Mn$_2$AgK$_3$Br$_9$ (space group No. 164)
functional: r2SCAN+U+rVV10
J$_s$: 0.24 T
spin polarization of the density of states at the Fermi level: 100 %

MnNbB$_2$ (space group No. 62)
functional: r2SCAN with spin–orbit coupling
magnetic anisotropy constant K: 0.24 MJ/m³
E$_{MCA}$: 0.059 meV per magnetic atom

ordered Mg$_{0.5}$Zn$_{0.5}$O (space group No. 156), N$_\text{O}$, site 1a at 0 0 0.61
functional: r2SCAN with HSE06 band edges
ZPL position for hole capture by a center of charge -1: 2.13 eV
relaxation energy for hole capture in charge state -1: 0.65 eV
average phonon energy ⟨ħω⟩ for hole trapping at a defect of charge -1: 52 meV
lower bound on the Huang–Rhys factor S for hole capture in charge state -1: 12.5
classical barrier ΔE$_b$ for non-radiative hole capture in the -1 charge state: 0.83 eV
emission peak energy for radiative hole capture in charge state -1: 1.47 eV

BaSrPd (space group F-43m)
functional: HSE06
calculated band gap: 0.00 eV

maricite-type VMgAgO$_4$, (100) slab, outermost layer a half layer of Mg, subsurface 3 O, from the bulk band edges
functional: HSE06
conduction band minimum below the vacuum level: 2.54 eV

luzonite-type In$_{0.25}$Ga$_{0.75}$N
functional: DD-r2SCANH with spin-orbit coupling
calculated band gap: 2.44 eV
experimental value: In0.25Ga0.75N (alloy, P63mc): band gap = 2.55 eV (film, 105 nm, 295 K, optical transmission)

stannite-type GaZn$_2$CuS$_4$, Mg$_\text{Cu}$
functional: HSE06
charge-state transition level (+/0) referenced to the VBM: 2.60 eV
charge-state transition level (+/0) under the CBM: 0.03 eV

RhSbSe (space group No. 29)
functional: r²SCAN
average QTAIM atomic volume of Rh: 17.7 Å^3
average QTAIM atomic volume of Sb: 21.0 Å^3
average QTAIM atomic volume of Se: 21.5 Å^3

V$_2$FeBaNa$_2$O$_8$ (space group No. 12)
functional: r2SCAN+U
5p-projected electron count per Ba site in the occupied bands: 5.9
occupied Ba 5p band centre relative to the VBM: -12.35 eV
3d-projected electron count per Fe site in the occupied bands: 6.1
occupied Fe 3d band centre relative to the VBM: -3.77 eV
3d-projected electron count per V site in the occupied bands: 3.0
occupied V 3d band centre relative to the VBM: -5.13 eV

Ca$_4$Sb$_2$Te (space group No. 122), at 300 K
functional: r2SCAN+rVV10
percentage ratio of third-order to harmonic forces under classical thermal sampling: 18
Γ$_{4ph}$ as a percentage of Γ$_{total}$ for heat-carrying phonons: 5
wave-like tunneling share of κ$_L$ in percent: 12

1L-MoSe$_2$ on a NbC (100) electrode
functional: r2SCAN+rVV10 with HSE06 band edges
remark: this method failed a lab check: a barrier's change between two contacts, against spectra
E$_c$ − E$_F$ at the interface: 0.307 eV
E$_F$ − E$_v$ at the interface: 1.498 eV

GaZn$_3$Hf$_2$ (space group No. 25)
functional: r²SCAN
average QTAIM atomic volume of Hf: 15.5 Å^3
average QTAIM atomic volume of Zn: 16.6 Å^3
average QTAIM atomic volume of Ga: 18.4 Å^3

Ga$_7$Ni$_5$Y (space group No. 44)
functional: r²SCAN
imaginary part of the dielectric constant due to interband transitions at 0.5 eV: 94
imaginary part of the dielectric constant due to interband transitions at 0.75 eV: 62
imaginary part of the dielectric constant due to interband transitions at 1 eV: 46
imaginary part of the dielectric constant due to interband transitions at 1.25 eV: 33
imaginary part of the dielectric constant due to interband transitions at 1.5 eV: 24
imaginary part of the dielectric constant due to interband transitions at 2 eV: 15

Ti$_2$Ca$_3$O$_7$ (space group No. 36), +1.5% biaxial strain in the (001) plane
functional: PET-OMAD-S (machine-learned potential)
volume: 11.9 Å3/atom

SrPtZn (space group Pnma), Cd substituting for Zn, 12.5% Cd
functional: HSE06
near-Fermi-level density of states (DOS, window half-width ≈ 0.4 eV): 0.280 states/eV per atom

Y$_3$La$_5$Sb$_8$ (space group No. 166), +1.5% biaxial strain in the (0001) plane
functional: r²SCAN
volume: 33.8 Å3/atom

RbFr$_4$P$_4$ (space group No. 8)
functional: r2SCAN+rVV10
hole effective mass m$_h$* at 2° from [001]: 0.65 m_e
m$_h$* (∥ b): 2.9 m_e
hole effective mass at 2° from the normal to the bc plane: 42 m_e

NbMg$_2$LaN$_4$ (space group No. 31), mobile holes (h⁺)
functional: r2SCAN with spin–orbit coupling
Seebeck coefficient at 600 K and a carrier concentration of 1e+18 cm⁻³: 742 uV/K
Seebeck coefficient at 600 K and a carrier concentration of 1e+19 cm⁻³: 544 uV/K
Seebeck coefficient at 600 K and a carrier concentration of 1e+20 cm⁻³: 347 uV/K
Seebeck coefficient at 600 K and a carrier concentration of 1e+21 cm⁻³: 166 uV/K

LuCsS$_2$ (space group No. 194)
functional: r2SCAN+rVV10
specific heat at constant volume at 298 K: 0.253 J/g·K

InGdF$_6$ (space group No. 225)
functional: r²SCAN
5d-projected electron count per Gd site in the occupied bands: 0.9
occupied Gd 5d band centre relative to the VBM: -2.04 eV
4f-projected electron count per Gd site in the occupied bands: 7.1
occupied Gd 4f band centre relative to the VBM: -0.68 eV
5s-projected electron count per In site in the occupied bands: 0.4
occupied In 5s band centre relative to the VBM: -4.39 eV

Sc$_3$Cu$_2$CsTe$_6$ (space group No. 12)
functional: r2SCAN+rVV10
calculated minimum direct band gap: 0.57 eV

Xe (space group No. 194), at 4 GPa
functional: LDA
calculated direct gap E$_g$,dir: 6.010 eV
experimental value: Xe (Fm-3m) at ambient pressure: band gap = 9.33 eV (limit of the j=3/2 exciton series)

BaSb2F12 (space group P-1)
functional: r2SCAN+rVV10
elastic constant C$_{24}$: 1.2 GPa
elastic constant C$_{25}$: -2.3 GPa
elastic constant C$_{26}$: -4.4 GPa
elastic constant C$_{34}$: 1.0 GPa
elastic constant C$_{35}$: -6.0 GPa
elastic constant C$_{36}$: 3.9 GPa

Fe$_2$K$_3$O$_4$ (space group No. 43)
functional: r2SCAN+U
J$_s$: 0.081 T

ReCoSr$_2$O$_6$ (space group No. 14)
functional: r2SCAN+U
J$_s$: 0.19 T

β-GeS2 (space group P21/c), interstitial Ge, in the growth that favours it most
functional: r2SCAN+rVV10 with HSE06 band edges
remark: further charges may be stable
defect formation energy at the valence band maximum (q = +2): -1.63 eV
defect formation energy at the valence band maximum (q = +1): 0.29 eV
defect formation energy at the valence band maximum (q = 0): 1.31 eV
defect formation energy at the valence band maximum (q = -1): 4.35 eV
defect formation energy at the valence band maximum (q = -2): 7.33 eV

zinc-blende BeTe
functional: r2SCAN, corrected for spin-orbit coupling
ΔE$_f$: -0.45 eV/atom

AlGeTe$_3$ (space group No. 162)
functional: r2SCAN with spin–orbit coupling
remark: The undoped crystal's own electrons and holes change the coefficient by 10 μV/K or more up to 10¹⁸ per cm³ at 900 K, and the second set's often at heavier doping and lower temperature too. Those values hang on the gap, and on giving electrons and holes the same relaxation time. r2SCAN usually makes a gap too narrow. HSE06 gives these bands a gap of 1.39 eV
Seebeck coefficient S (undoped, DOS scattering, 600 K): 363 uV/K
Seebeck coefficient S (undoped, DOS scattering, 900 K): 102 uV/K

MnMgBaF$_7$ (space group No. 14)
functional: r2SCAN+U
average electron effective mass: 12.00 m_e

MnCrNbO6 (space group P312)
functional: r²SCAN
volume: 10.2 Å3/atom

SrGe$_2$O$_5$ (space group No. 2)
functional: GW (G₀W₀@r2SCAN)
calculated minimum direct band gap: 5.20 eV
quasiparticle renormalization factor Z at the VBM: 0.78
quasiparticle residue at the bottom of the conduction band: 0.84
calculated E$_g$ (with SOC): 5.15 eV
calculated lowest direct bandgap including spin-orbit interaction: 5.20 eV

Pd$_2$YCa$_2$ (space group No. 127)
functional: r²SCAN
imaginary part of the dielectric constant due to interband transitions at 3 eV: 9.1
imaginary part of the dielectric constant due to interband transitions at 5 eV: 4.2